Calculated properties

Task: estimate the MS1 result for WTa2S2Se4 (P3m1) (remark: doubtful: it includes the strain energy of another functional's geometry).
Answer: formation enthalpy -0.7 eV/atom

Q: What does r2SCAN with spin–orbit coupling give for Mo2MnB2 (Immm)?
A: The MAE/V is 0.13 MJ/m³, the magneto-crystalline anisotropy energy E_MCA is 0.044 meV per magnetic atom, the magnetic hardness parameter is 0.83, the theoretical maximum energy product is 48 kJ/m³ and the magnetic polarization J (spin only) is 0.49 T.

Q: What does r2SCAN+U give for BaFeCr2O8 (P-1)?
A: The n-type DOS effective mass is 13 m_0, the effective density of states in the conduction band at 300 K is 1.2e+21 per cm³, the CB1–CB2 separation within the CBM spin channel is 0.00 eV, the hole effective mass m_h* is 19 m_0, the hole density-of-states effective mass is 14 m_0 and the valence band effective density of states N_v at 300 K is 1.3e+21 per cm³.

Q: What does r2SCAN+rVV10 give for the Rh (001)/YF3 (001) interface (remark: this method failed a lab check: a work of adhesion's change between two substrates)?
A: The W_sep is 0.810 J m-2, the adhesion work (no more than twice the surface energy of the metal) is 0.815 J m-2 and the Young–Dupré contact angle is 137 deg.

Task: estimate the r2SCAN meta-GGA result for Ni2SiSe4 (Fd-3m).
Answer: atomic volume 19 A^3/atom

Q: What does HISS give for Cd4Bi6O13 (Amm2) (lattice parameters set to Ca4Bi6O13 values)?
A: The computed min. direct gap is 3.474 eV.

Q: What does r2SCAN meta-GGA give for LiGdO2 (Pnma) (at 300 K)?
A: The ω at 50% κ_ph accumulation (100 nm grains) is 75 cm⁻¹ and the ω at 90% κ_ph accumulation (100 nm grains) is 227 cm⁻¹.

Q: What does r2SCAN+rVV10 give for Ti0.85Nb0.09Pb0.06O1.985 glass (remark: a learned potential made the glass)?
A: The Cahill–Pohl κ_min at 300 K is 1.1 W m⁻¹ K⁻¹, the Cahill–Pohl κ_min in the high-temperature limit is 1.3 W m⁻¹ K⁻¹, the longitudinal sound velocity is 5.84 km s⁻¹ and the transverse sound velocity v_t is 3.08 km s⁻¹.

Q: What does r2SCAN meta-GGA give for BaSrPd3P3 (Immm)?
A: The electric field gradient (EFG) V_zz at barium nuclei is 5.24 ×10²¹ V/m², the (V_xx − V_yy)/V_zz at the Ba site is 0.06, the abs(C_Q) for Ba is 29.9 MHz, the highest ν_NQR(Ba) is 14.9 MHz, the electric field gradient (EFG) V_zz at strontium nuclei is 1.85 ×10²¹ V/m² and the (V_xx − V_yy)/V_zz at the Sr site is 0.50.

Task: estimate the r2SCAN+rVV10 result for C9H6O8Pb2 (P-1).
Answer: number of 2p electrons per carbon atom in filled states 2.5, DOS-weighted average of E − E_VBM over occupied C 2p states -4.97 eV, number of 2p electrons per oxygen atom in filled states 4.8 and DOS-weighted average of E − E_VBM over occupied O 2p states -3.19 eV

Task: estimate the r2SCAN+rVV10 result for As16Se84 glass (remark: a learned potential made the glass).
Answer: harmonic heat capacity at 100 K 0.230 J/(g K), harmonic heat capacity at 150 K 0.269 J/(g K), harmonic heat capacity at 200 K 0.288 J/(g K), harmonic heat capacity at 250 K 0.298 J/(g K), harmonic heat capacity at 300 K 0.304 J/(g K) and harmonic heat capacity at 400 K 0.310 J/(g K)

Q: What does r2SCAN+U give for VOF (Pnma)?
A: The n-type DOS effective mass is 7.2 m_0, the effective density of states in the conduction band at 300 K is 4.9e+20 per cm³, the CB1–CB2 separation within the CBM spin channel is 0.00 eV, the separation between the spin-up and spin-down conduction band minima is 1.18 eV, the hole effective mass m_h* is 3.9 m_0 and the hole density-of-states effective mass is 4.6 m_0.

Task: estimate the HSE06 hybrid DFT result for Ag7Co3 (C2/m) (remark: doubtful: it includes the strain energy of another functional's geometry).
Answer: formation enthalpy 0.1 eV/atom

In the lab, La2Si2O7 (P-1) shows a volume of 13.17 Å³/atom (diffraction).
Q: What does r2SCAN meta-GGA give for La2Si2O7 (C2/m)?
A: The atomic volume is 15 A^3/atom.

Q: What does r2SCAN+rVV10 give for half-Heusler CePtBi?
A: The average phonon frequency ⟨ω⟩ is 97 cm⁻¹, the Debye temp. (from avg. phonon frequency) is 185 K, the largest phonon band gap is 26 cm⁻¹, the zero-point vibrational energy is 18.0 meV per atom and the specific heat capacity at constant volume c_V (T = 298 K) is 0.135 J/(g K).

Task: estimate the r2SCAN with spin–orbit coupling result for electrons in SrCaB5O9Cl·H2O (P1).
Answer: maximum PF/τ at 300 K 3.1 ×10¹⁰ W/(m K² s), maximum PF/τ at 600 K 8.4 ×10¹⁰ W/(m K² s) and maximum PF/τ at 900 K 15 ×10¹⁰ W/(m K² s)

Task: estimate the r2SCAN+rVV10 result for Al0.54Hf0.46OxNy glass (N/(N+O) = 0.44) (remark: a learned potential made the glass).
Answer: Cahill–Pohl κ_min at 300 K 1.1 W m⁻¹ K⁻¹, Cahill–Pohl κ_min in the high-temperature limit 1.3 W m⁻¹ K⁻¹, longitudinal sound velocity 5.86 km s⁻¹ and transverse sound velocity v_t 3.14 km s⁻¹

Task: estimate the r2SCAN+rVV10 and r2SCAN result for α-Bi2O2(SeO3).
Answer: position of the strongest Raman peak 817 cm⁻¹, area percentage of the strongest Raman peak 14, Raman efficiency of the strongest peak 330 ×10⁻⁹ per cm per sr, total Raman scattering efficiency 2400 ×10⁻⁹ per cm per sr and orientationally averaged clamped-ion permittivity 4.78

Task: estimate the r2SCAN, from the optical spectrum result for Sr4IrIn (C2/c).
Answer: Drude plasma frequency 2.10 eV

Task: estimate the r2SCAN+rVV10 shifted to the HSE06 gap result for C14H12O8S4 (P-1).
Answer: computed absorption onset energy minus bandgap 0.01 eV, direct optical absorption onset E_onset at 10 μm⁻¹ 3.72 eV, α at 589 nm (direct transitions only) 3.5 per μm and ideal solar cell efficiency for a 0.5 μm thick absorber with direct absorption only 22.9 %

Task: estimate the r2SCAN meta-GGA result for Zr3Zn (Pmma).
Answer: imaginary part of the dielectric constant due to interband transitions at 3 eV 16 and imaginary part of the dielectric constant due to interband transitions at 5 eV 8.5

Q: What does HSE06 hybrid DFT give for a La_Hg center in ordered Mg0.75Hg0.25O (Cmmm)?
A: The (+/0) donor level above the valence band is 2.15 eV and the (+/0) donor level below the conduction band is 0.00 eV.

Task: estimate the r2SCAN meta-GGA result for Ce2PS (I41/amd).
Answer: ħω_p (intraband, unscreened) 3.51 eV, minimum Drude plasma frequency over polarization directions 3.20 eV, lowest volume plasmon energy E_p 11.61 eV, opaque-surface solar absorptance α_sol 62 %, VLT (10 nm film) 61 % and spectral width of the indefinite-permittivity range 0.00 eV

Q: What does r2SCAN+rVV10 give for Rb2Ag2PuTe4 (C2/m)?
A: The average Bader charge of Rb is 0.78 e, the average Bader charge of Ag is 0.09 e, the average Bader charge of Pu is 1.62 e and the average Bader charge of Te is -0.84 e.

Q: What does HSE06 hybrid DFT give for Na2CaUO4 (P2/m)?
A: The size of the largest magnetic moment inside any uranium atomic sphere is 1.62 Bohr magnetons.

Task: estimate the r2SCAN+rVV10 shifted to the HSE06 gap result for Rh(SH)S (R3m).
Answer: computed absorption onset energy minus bandgap 0.21 eV, direct optical absorption onset E_onset at 10 μm⁻¹ 2.74 eV, α at 589 nm (direct transitions only) 0.00 per μm and ideal solar cell efficiency for a 0.5 μm thick absorber with direct absorption only 12.4 %

Q: What does r2SCAN with HSE06 band edges give for a Ca_i center in Ca4Nb2O9 (P2_1/c) (remark: further charges may be stable)?
A: The zero-phonon line for hole capture in charge state +1 is 4.14 eV, the lattice reorganization energy λ (h⁺ capture, initial q = +1) is 0.93 eV, the mean phonon energy ħω for hole capture at q = +1 is 77 meV, the lower limit on the Huang–Rhys factor for hole capture by a center of charge +1 is 12.1, the classical hole capture barrier from the configuration coordinate diagram (initial charge +1) is 2.75 eV and the emission maximum assuming radiative hole capture by a center of charge +1 is 3.21 eV.

Task: estimate the r2SCAN+rVV10 result for AcSAt (R-3m).
Answer: formation enthalpy -2.1 eV/atom

Q: What does rVV10 give for ordered LaSe0.75S0.25At (Cm)?
A: The atomic volume is 39 A^3/atom.

Q: What does r2SCAN with HSE06 band edges give for a V_Nb center in HfNb3O6 (R-3) (optimal growth conditions for forming the defect) (remark: further charges may be stable)?
A: The energy of defect formation with the Fermi level at the gap centre is 3.35 eV.

Task: estimate the r2SCAN meta-GGA result for Sr2Rh2Ge (C2/c).
Answer: mean ε2 over 800–2500 nm (interband only, no Drude term) 24

Q: What does r2SCAN meta-GGA give for Y5IrS4 (I4/mmm)?
A: The worst-axis ρ_0λ is 45.7 ×10⁻¹⁶ Ω m².